First-principles data

DFT (r2SCAN) run on LaTaPO in P4/nmm finished: V/N = 18.7 Å^3/atom
DFT (r2SCAN) run on Y5RhS4 in I4/mmm finished: V/N = 21.6 Å^3/atom
DFT (r2SCAN) run on tetragonal CuAuCdSnTe4 in I-4 finished: V/N = 31.7 Å^3/atom
DFT (r2SCAN) run on monoclinic Pb4(BO3)2(SO4) in P21/c finished: V/N = 14.7 Å^3/atom [experimental value: volume 14.55 Å³/atom (294 K, diffraction)]
DFT (r2SCAN) run on orthorhombic BaIn3Bi in Fmm2 finished: V/N = 33.1 Å^3/atom
r²SCAN+rVV10 run on monoclinic Ag2In2Te3Se in C2 finished: V/N = 32.0 Å^3/atom
r²SCAN+rVV10 run on orthorhombic La3GaN in Imma finished: V/N = 25.6 Å^3/atom
DFT (r2SCAN) run on trigonal BaMgAu2Al2 in P-3m1 finished: V/N = 23.2 Å^3/atom
DFT (PBEsol) run on hexagonal YAuSi in P-6m2 finished: V/N = 19.7 Å^3/atom [experimental value: YAuSi (P63mc): volume 20.03 Å³/atom (diffraction)]
DFT (r2SCAN) run on NiFe5B16N16S6 in C2 finished: V/N = 12.8 Å^3/atom
hybrid DFT (HSE06) run on NbPt2 in Immm finished: V/N = 15.6 Å^3/atom [experimental value: volume 15.60 Å³/atom (diffraction)]
DFT (r2SCAN) run on hexagonal Ba3Zn2Ga4 in P-6m2 finished: V/N = 28.7 Å^3/atom
r²SCAN+rVV10 run on monoclinic Rb2Li2US4 in C2/m finished: V/N = 24.3 Å^3/atom
DFT (r2SCAN) run on hexagonal La3AgSnS7 in P63 finished: V/N = 24.0 Å^3/atom
r²SCAN50 run on Ga2CO in R-3m finished: V/N = 10.5 Å^3/atom
DFT (r2SCAN) run on hexagonal Ti3V2Ge3 in P63/mcm finished: V/N = 15.2 Å^3/atom